{"compound": "corundum-type indium(III) oxide", "space_group": "R3̄c", "system": "C_O", "method": "r²SCAN with HSE06 band edges", "remark": "further charges may be stable", "no-phonon line energy for hole trapping by the defect in charge state +3 [eV]": 1.96, "d_FC (hole capture, initial charge state +3) [eV]": 0.98, "avg. phonon energy (h⁺ capture at q = +3) [meV]": 85, "lower limit of the Huang-Rhys parameter for hole capture at q = +3": 11.6}
{"compound": "YZrCo₈B₂", "space_group": "Cmmm", "method": "DFT (r2SCAN)", "⟨q_Bader⟩(Y) [e]": 1.67, "⟨q_Bader⟩(Zr) [e]": 1.67, "⟨q_Bader⟩(Co) [e]": -0.29, "⟨q_Bader⟩(B) [e]": -0.52}
{"compound": "ullmannite-type BiIrSe", "system": "N_Se", "method": "r²SCAN with HSE06 band edges", "ε(3+/+) − E_v [eV]": 0.21, "E_c − ε(3+/+) [eV]": 0.96, "ε(+/0) − E_v [eV]": 0.56, "E_c − ε(+/0) [eV]": 0.62, "ε(0/-) − E_v [eV]": 0.66, "E_c − ε(0/-) [eV]": 0.52}
{"compound": "CaCuO₂", "space_group": "Cmmm", "system": "at 12 GPa", "method": "MACE-MPA-0 (machine-learned potential)", "volume [Å³/atom]": 11.1}
{"compound": "NaInTiF₆", "space_group": "P312", "method": "DFT (r2SCAN)", "hole effective mass (harmonic mean over directions) [m_e]": 1.605}
{"compound": "ZnSbN", "space_group": "Cm", "method": "r²SCAN+rVV10", "plasma frequency [eV]": 4.66, "root-mean-square Fermi velocity [×10⁵ m/s]": 11.0, "figure of merit ρ_0λ [×10⁻¹⁶ Ω m²]": 27.7, "smallest principal plasma frequency [eV]": 0.06, "max. plasma freq. [eV]": 7.14, "product of bulk resistivity and mean free path (ρ_0λ) along the optimal axis [×10⁻¹⁶ Ω m²]": 13.3}
{"compound": "lutetium(III) bromide", "space_group": "R3̄", "method": "r²SCAN+rVV10", "energy separation between the two highest valence bands [eV]": 0.06}
{"compound": "ordered BeSe₀.₇₅S₀.₂₅", "space_group": "P4̄3m", "system": "As_Se", "method": "the study of a defect (r²SCAN, along one configuration coordinate)", "room-temperature linewidth of the acceptor emission band [eV]": 0.40, "defect Huang-Rhys factor S": 6.5}
{"compound": "HfCuAl", "space_group": "Amm2", "method": "DFT (r2SCAN)", "volume [Å³/atom]": 15.8}
{"compound": "ThMg₃Rh₄", "space_group": "R3̄m", "method": "DFT (r2SCAN)", "ΔE_f [eV atom⁻¹]": -0.67}
{"compound": "ordered BeSn₀.₅Ge₀.₅As₂", "space_group": "I4̄", "method": "HSE06 + SOC", "S_undoped(900 K) [μV/K]": 12}
{"compound": "Cr₂₃C₆", "space_group": "Fm3̄m", "method": "DFT (r2SCAN)", "chromium 3d occupation number per atom": 5.0, "E_F-referenced center of mass of the occupied Cr 3d partial DOS [eV]": -2.36, "carbon 2p occupation number per atom": 3.4, "E_F-referenced center of mass of the occupied C 2p partial DOS [eV]": -4.90}
{"compound": "CaAl₂Se₂S₂", "space_group": "Cccm", "method": "a hybrid's calculation of manganese's light (HSE06 ΔSCF on r²SCAN+U's structure, scaled to measurement)", "luminescence energy of divalent manganese [eV]": 2.155}
{"compound": "CaPd₃P(100)", "space_group": "Aea2", "system": "top layer half a plane of Ca, then Pd", "method": "DFT (r2SCAN)", "WF [eV]": 3.06}
{"compound": "Ba₂Pd₆GaAs", "space_group": "R3̄m", "system": "ε_[0001] = -1.5%, uniaxial", "method": "OFR2", "remark": "doubtful: the average over energy may be far from the value at the Fermi level itself, and can even change the other way", "density of states within about 0.2 eV of the Fermi energy [states/eV per atom]": 0.310}
{"compound": "C₆H₄F₄I₂N₂", "space_group": "P1̄", "method": "r²SCAN+D3(BJ)", "volume [Å³/atom]": 14.5, "measured": "volume = 15.10 Å³/atom (180 K, diffraction)"}
{"compound": "Cu₂Al", "space_group": "P2₁/m", "method": "PET-OMAD-S (machine-learned potential)", "lowest zone-center optical phonon frequency (negative if imaginary) [1/cm]": 56.26}
{"compound": "orthorhombic Bi₂TeO₆(110)/trigonal Mg₄Ta₂O₉(0001)", "method": "r²SCAN+rVV10", "work per unit area to separate the interface into two free surfaces [J m⁻²]": 1.53, "minimum interfacial distance [Å]": 1.91, "interface dipole [eV]": 0.999}
{"compound": "V2Pd9Sb", "space_group": "P4/mmm", "method": "DFT (r2SCAN)", "remark": "metallic, and in good metals electrons carry most of the heat", "bulk modulus divided by modulus of rigidity": 2.45, "longitudinal speed of sound [km s⁻¹]": 4.96, "transverse wave speed c_T [km s⁻¹]": 2.55, "v_m [km s⁻¹]": 2.86, "Debye temperature T_D [K]": 344, "κ_ph,min [W m-1 K-1]": 0.91}
{"compound": "lead(IV) oxide", "space_group": "Pnma", "method": "r²SCAN, with independent particles", "film k at 248 nm": 0.73, "film refractive index at 248 nm": 2.12}
{"compound": "Ti₄W₂In₃C₃", "space_group": "C2/c", "method": "DFT (r2SCAN)", "average volume of titanium atoms by Bader partitioning [Å3]": 9.9, "average volume of tungsten atoms by Bader partitioning [Å3]": 16.4, "average volume of indium atoms by Bader partitioning [Å3]": 22.8, "average volume of carbon atoms by Bader partitioning [Å3]": 11.7}
{"compound": "ZnInGaTe₃S", "space_group": "P1", "method": "r²SCAN+rVV10", "nearest-neighbour Ga–S distance [Å]": 2.31, "nearest-neighbour Zn–S distance [Å]": 2.35, "nearest-neighbour In–S distance [Å]": 2.52, "nearest-neighbour Ga–Te distance [Å]": 2.62}
{"compound": "CuB3SeS3", "space_group": "C2/m", "system": "(110) surface", "method": "DFT (r2SCAN)", "surface formation energy [J m⁻²]": 0.62}
{"compound": "BaAuAl2Si", "space_group": "I4mm", "method": "DFT (r2SCAN)", "dip position in the reflection spectrum [nm]": 740, "reflectivity at the dip [%]": 42}